DFT results

compound; space group; system; method; remark; result; observed
Al₂Mn; Pnma; -; r²SCAN + spin-orbit coupling; -; magnetocrystalline anisotropy K 0.10 MJ/m³; -
Sc2Pd9Sn; P4/mmm; -; DFT (r2SCAN); -; "Vzz at the Sc nucleus 0.24 ×10²¹ V/m²; EFG asymmetry (Sc) 0.00; magnitude of CQ(Sc) 1.26 MHz; position of the highest-frequency peak in the scandium NQR spectrum 0.269 MHz"; -
Sn₄AuIr₂; R3̄m; -; DFT (r2SCAN); -; "Ir 5d orbital occupancy per atom 8.2; occupied Ir 5d band center relative to the Fermi level -2.77 eV; Au 5d orbital occupancy per atom 9.6; occupied Au 5d band center relative to the Fermi level -4.98 eV; Sn 5s orbital occupancy per atom 1.4; occupied Sn 5s band center relative to the Fermi level -7.69 eV"; -
minyulite (KAl₂(PO₄)₂(OH)·4H₂O); -; (010) facet, terminated by O over H, O (out of OH), H (out of OH) and O; r²SCAN+rVV10; -; "mean surface excess energy per unit area 0.74 J/m2; energy of occupied surface states above the valence band maximum 0.30 eV; directionally averaged mean tensile surface stress f 0.4 N/m"; -
ThP(100)/YPt₃(100) junction; -; -; r²SCAN+rVV10; -; "work of separation per unit area 3.43 J/m2; shortest interatomic distance across the interface 2.53 angstrom; CPD -2.42 eV"; -
V₂Ag₂O₇; C2/c; -; DFT (r2SCAN); -; "Vzz at the Ag nucleus -5.18 ×10²¹ V/m²; EFG asymmetry (Ag) 0.78; Vzz at the V nucleus 2.62 ×10²¹ V/m²; EFG asymmetry (V) 0.59; magnitude of CQ(V) 3.29 MHz; position of the highest-frequency peak in the vanadium NQR spectrum 0.679 MHz"; -
W₂Cr₂O₉; Pmmn; -; hybrid DFT (HSE06); -; calculated band gap 1.87 eV; -
Rb2Li2RhO4; C2/m; -; DFT (r2SCAN); -; "Li–O nearest-neighbor distance 1.84 angstrom; Rh–O nearest-neighbor distance 2.04 angstrom; Rb–O nearest-neighbor distance 2.82 angstrom"; -
GaCrVN; Pnma; (001) facet; DFT (r2SCAN); -; specific surface energy 1.54 J/m2; -
NbBaF₆; P1̄; -; DFT (r2SCAN); -; "energy above the ground-state hull 33 meV/atom; cohesion energy 5.39 eV per atom; ρ_calc 4.86 g cm⁻³"; -
CsIrP₂O₈; R3̄; -; hybrid DFT (HSE06); -; calculated minimum direct band gap 1.20 eV; -
SnBa₂GeO₆; P2₁; -; DFT-PBEsol; -; "longitudinal wave speed cL in a polycrystal 4.248 km/s; polycrystalline transverse sound velocity 2.293 km/s; Debye temperature from elastic wave velocities 293.9 K"; -
FeK₄O₄; P1̄; -; hybrid DFT (HSE06); -; calculated band gap 2.60 eV; -
Ga₆Ir₂CeLa; Amm2; -; DFT-PBEsol; -; E_form -0.64 eV per atom; -
Pd(100)/BaSrTi₂O₆(110) [perovskite (100)] interface; -; -; r²SCAN+rVV10 with HSE06 band edges; this method failed a lab check: a barrier's change between two metals on one substrate; "Ec − EF at the interface 0.530 eV; EF − Ev at the interface 2.78 eV"; -
Ga₂In₂S₅Se; C2; -4.5% [100] uniaxial strain; DFT-PBEsol; -; softest optical mode frequency at q = 0 (negative if unstable) 53.27 cm⁻¹; -
wurtzite GaN; P63mc; -; DFT (LDA); -; volume 11.2 A^3/atom; volume = 11.52 Å³/atom (diffraction)
BiCaLiCl₆; P3̄1c; -; r²SCAN+rVV10; -; "EFG asymmetry (Bi) 0.00; magnitude of CQ(Bi) 40.6 MHz; position of the highest-frequency peak in the bismuth NQR spectrum 6.77 MHz; Vzz at the Cl nucleus 9.19 ×10²¹ V/m²; EFG asymmetry (Cl) 0.78; magnitude of CQ(Cl) 18.1 MHz"; -
NiW₂B₂; Immm; -; r²SCAN + spin-orbit coupling; The undoped crystal's own electrons and holes change the coefficient by 10 μV/K or more up to 10²¹ per cm³ at 300 K, up to 10²¹ at 600 K and up to 10²¹ at 900 K, and the second set's often at heavier doping and lower temperature too. Those values hang on the overlap, and on giving electrons and holes the same relaxation time. r2SCAN can close a real gap. HSE06 gives these bands no gap; "intrinsic carrier concentration at 300 K 8.1e+20 cm^-3; intrinsic carrier concentration at 600 K 1e+21 cm^-3; intrinsic carrier concentration at 900 K 1.4e+21 cm^-3"; -
PtTe; R3̄m; -; DFT-PBEsol; -; volume 22.5 A^3/atom; volume = 22.65 Å³/atom (diffraction)
Fe₃V₄Y₂C₃; C2/c; -; DFT (r2SCAN); -; net spin moment 0.40 Bohr magnetons per atom; -
Mn₂Li₃Cl₈; C2/m; -; DFT (r2SCAN); -; mean local plus induced spin moment per Mn atom 4.49 Bohr magnetons; -
MnLaNP; P4/nmm; ↑↓↑↓ spin stacking of (110) planes; rev-vdW-DF2+SOC; doubtful: it includes the strain energy of another functional's geometry; ΔE vs. FM start 23.73 meV per Mn atom; -
PdZnCuF₆; P3̄1c; -; DFT (r2SCAN); -; E_form -1.91 eV per atom; -